First-principles data

alpha-Cr
functional: DFT-PBEsol
volume: 11.1 Å³ per atom
experiment: volume 11.99 Å³/atom (diffraction)

Cu (111)–ZnTiO3 (0001) interface
functional: r2SCAN+rVV10 with HSE06 band edges
electron barrier: 2.34 eV

Nd2Pd3Sb4 (space group P21/m)
functional: r2SCAN+rVV10
formation energy: -0.90 eV per atom

IrCuSn4 (space group I4/mcm)
functional: DFT-r2SCAN
states at the Fermi level per eV per atom of its element (Ir 5d): 0.32
states at the Fermi level per eV per atom of its element (Cu 3d): 0.029
states at the Fermi level per eV per atom of its element (Sn 5s): 0.077
states at the Fermi level per eV per atom of its element (Sn 5p): 0.12